{"formula": "Ba2YCu3O7", "sg": "Pmmm", "xc": "BLYP", "lattice constant a [Å]": 3.862, "lattice constant b [Å]": 3.963, "lattice constant c [Å]": 12.132, "measured": "a = 3.812, b = 3.881, c = 11.63 Å (diffraction, on the paper's own axes)"}
{"formula": "Ta3NbAl4", "sg": "No. 6", "xc": "MACE-MPA-0 (machine-learned potential)", "shear modulus (Hill average) [GPa]": 57.60, "Young's modulus (Hill average) [GPa]": 155.2, "Poisson's ratio (Hill average)": 0.347, "longitudinal speed of sound in a polycrystal [km/s]": 5.114, "transverse speed of sound in a polycrystal [km/s]": 2.475, "elastic Debye temperature [K]": 325.9}
{"formula": "Mo3VSeTe7", "sg": "P3m1", "case": "S substituting for Te (site 6 of 7), 1 in 21", "xc": "r2SCAN+rVV10", "net spin moment of the cell [μB]": 3.021, "largest spin moment on one atom [μB]": 1.138}
{"formula": "Na2Pb2US6", "sg": "No. 12", "xc": "r2SCAN+rVV10", "electron density of states mass [m_e]": 33, "effective density of conduction states at 300 K [per cm³]": 4.8e+21, "distance to the next conduction band [eV]": 0.21, "hole mass [m_e]": 0.88, "hole density of states mass [m_e]": 2.1, "effective density of valence states at 300 K [per cm³]": 7.5e+19}
{"formula": "CrPd5Bi", "sg": "No. 123", "xc": "r2SCAN", "plasma frequency [eV]": 3.43, "rms Fermi velocity [×10⁵ m/s]": 3.25, "resistivity times mean free path [×10⁻¹⁶ Ω m²]": 16.4, "lowest plasma frequency [eV]": 3.33, "highest plasma frequency [eV]": 3.62, "resistivity times mean free path along best axis [×10⁻¹⁶ Ω m²]": 14.7}
{"formula": "Mg6SSe5", "sg": "No. 12", "xc": "PBEsol", "mean electronic relative permittivity": 6.489, "long-wavelength refractive index (mean over directions)": 2.547}
{"formula": "BaSrZr2O6", "sg": "No. 44", "case": "+1% strain applied along the [100] axis", "xc": "PBEsol", "remark": "doubtful", "hole mass (harmonic mean over directions) [m_e]": 2.444}
{"formula": "Gd2VAsO8", "sg": "No. 119", "case": "1/1 superlattice", "xc": "PBEsol", "shear modulus (Hill average) [GPa]": 48.92, "Young's modulus (Hill average) [GPa]": 130.6, "highest zone-centre vibration of the computed cell [cm⁻¹]": 885.6, "largest spin moment on one atom [μB]": 6.881, "Poisson's ratio (Hill average)": 0.334, "longitudinal speed of sound in a polycrystal [km/s]": 5.811}
{"formula": "ullmannite-type IrSbS", "case": "wavelength: 405, thickness: 500, diameter: 20, bias: 1.2, gap: HSE06, bands: semilocal", "xc": "a photodiode's simulation (drift-diffusion, with HSE06's gap and AMSET on r2SCAN's bands)", "photodiode bandwidth [GHz]": 23.42, "quantum efficiency at 405 nm [%]": 100, "bandwidth-efficiency product [GHz]": 23.42, "saturation current density [A/cm²]": 5847.5}
{"formula": "Bi2CuO3(SO4)", "sg": "No. 15", "xc": "r2SCAN", "elastic constant (C11) [GPa]": 89.8, "elastic constant (C12) [GPa]": 41.1, "elastic constant (C13) [GPa]": 53.1, "elastic constant (C22) [GPa]": 152, "elastic constant (C23) [GPa]": 28.0, "elastic constant (C33) [GPa]": 72.6}
{"formula": "Ba3ZrTi2O9", "sg": "No. 164", "xc": "r2SCAN", "formation energy [eV/atom]": -3.46}
{"formula": "La11Ni4Al9", "sg": "No. 65", "xc": "r2SCAN", "resistivity times mean free path along worst axis [×10⁻¹⁶ Ω m²]": 59.5}
{"formula": "Au2GeP2", "sg": "No. 12", "xc": "r2SCAN", "plasma frequency [eV]": 3.01, "rms Fermi velocity [×10⁵ m/s]": 4.71, "resistivity times mean free path [×10⁻¹⁶ Ω m²]": 28.2, "lowest plasma frequency [eV]": 2.59, "highest plasma frequency [eV]": 3.61, "resistivity times mean free path along best axis [×10⁻¹⁶ Ω m²]": 20.1}
{"formula": "C8H12Ag2N4O6S", "sg": "No. 15", "xc": "r2SCAN+rVV10", "mean Bader basin volume (Ag) [Å³]": 20.5, "mean Bader basin volume (C) [Å³]": 9.2, "mean Bader basin volume (O) [Å³]": 16.6, "mean Bader basin volume (N) [Å³]": 12.4, "mean Bader basin volume (H) [Å³]": 4.1, "mean Bader basin volume (S) [Å³]": 3.5}
{"formula": "LiMn3(HSeO3)6(SeO3)2", "sg": "No. 148", "xc": "r2SCAN+U", "isochoric specific heat at 298 K [J/(g K)]": 0.585}
{"formula": "TaWMo2Co12", "sg": "No. 187", "case": "biaxially strained by +2% in the (0001) plane", "xc": "optPBE-vdW", "density of states within about 0.4 eV of the Fermi level [states/eV per atom]": 0.926, "spin polarisation near the Fermi level [%]": -7.46, "largest spin moment on one atom [μB]": 0.372}